{"compound": "InGaB2N4", "space_group": "I-42m", "method": "r2SCAN+D3(BJ)", "calculated band-gap energy [eV]": 2.41}
{"compound": "Sr2TaO4", "space_group": "I4/mmm", "method": "DFT-HSE06", "calculated band-gap energy [eV]": 0.00}
{"compound": "CrF3", "space_group": "R-3c", "method": "r2SCAN+U", "calculated band-gap energy [eV]": 3.56}
{"compound": "SrMgPdSn2", "space_group": "I-4m2", "method": "DFT-r2SCAN", "calculated band-gap energy [eV]": 0.00}
{"compound": "La3RhSe2", "space_group": "I4/mmm", "method": "DFT-r2SCAN", "calculated band-gap energy [eV]": 0.00}
{"compound": "VNi2Al", "space_group": "P4/mmm", "system": "(001)-plane biaxial strain: +1%", "method": "DFT-r2SCAN", "calculated band-gap energy [eV]": 0.00, "experiment": "unstrained VNi2Al (Heusler, Fm-3m): band gap 0 eV (a metal, no gap)"}
{"compound": "TaTi2SiC4", "space_group": "P3m1", "system": "[0001] axis strained by -2.4%, remaining dimensions unchanged", "method": "DFT (LDA)", "calculated band-gap energy [eV]": 0.00}
{"compound": "LuMnAl", "space_group": "Imma", "method": "DFT-PBEsol", "calculated band-gap energy [eV]": 0.00}
{"compound": "CuSi2P3", "space_group": "Imm2", "method": "DFT-HSE06", "calculated band-gap energy [eV]": 0.27}
{"compound": "CsLaSe2", "space_group": "R-3m", "method": "DFT (LDA)", "calculated band-gap energy [eV]": 2.05}
{"compound": "Li2CdZnP2", "space_group": "R3m", "method": "DFT-HSE06", "calculated band-gap energy [eV]": 1.81}
{"compound": "SrGa2.5Al1.5O7", "space_group": "C2/c", "system": "disordered solid solution", "method": "DFT-HSE06", "calculated band-gap energy [eV]": 4.75}
{"compound": "ordered Cs0.75Rb0.25Cl", "space_group": "Cmmm", "method": "DFT-HSE06", "calculated band-gap energy [eV]": 6.19}
{"compound": "AgAu3In4O8", "space_group": "R-3m", "method": "evGW@r2SCAN", "calculated band-gap energy [eV]": 1.72}
{"compound": "(Se4S2)(Se6)2", "space_group": "P-1", "method": "DFT-HSE06", "calculated band-gap energy [eV]": 2.29}
{"compound": "Ba2CeMg2Bi4", "space_group": "C2/m", "method": "DFT-HSE06", "calculated band-gap energy [eV]": 0.00}
{"compound": "CuCl3", "space_group": "C2/m", "system": "[001] axis strained uniaxially by -3.6%", "method": "HISS", "calculated band-gap energy [eV]": 1.93}
{"compound": "MnGa", "space_group": "P213", "system": "at p = 15 GPa", "method": "HSEsol", "calculated band-gap energy [eV]": 0.00}
{"compound": "GeI2", "space_group": "P63mc", "method": "DFT-HSE06", "calculated band-gap energy [eV]": 2.59, "experiment": "GeI2 (P-3m1): band gap 2.59 eV (optical measurement)"}
{"compound": "TiGeO4", "space_group": "Cm", "method": "LAK", "calculated band-gap energy [eV]": 3.03}
{"compound": "Pb2TiO6", "space_group": "P42/mnm", "method": "HSE06 with spin-orbit coupling", "calculated band-gap energy [eV]": 2.42}
{"compound": "Y2VSbO8", "space_group": "I-4m2", "method": "DD-RSH-CAM", "calculated band-gap energy [eV]": 6.66}
{"compound": "MgAg2GeO4 (100) surface", "space_group": "I-4", "system": "5.0 Å thick film", "method": "DFT-PBEsol", "calculated band-gap energy [eV]": 1.10}
{"compound": "KLiSeO3·2H2O", "space_group": "P1", "method": "DFT-r2SCAN", "calculated band-gap energy [eV]": 5.10}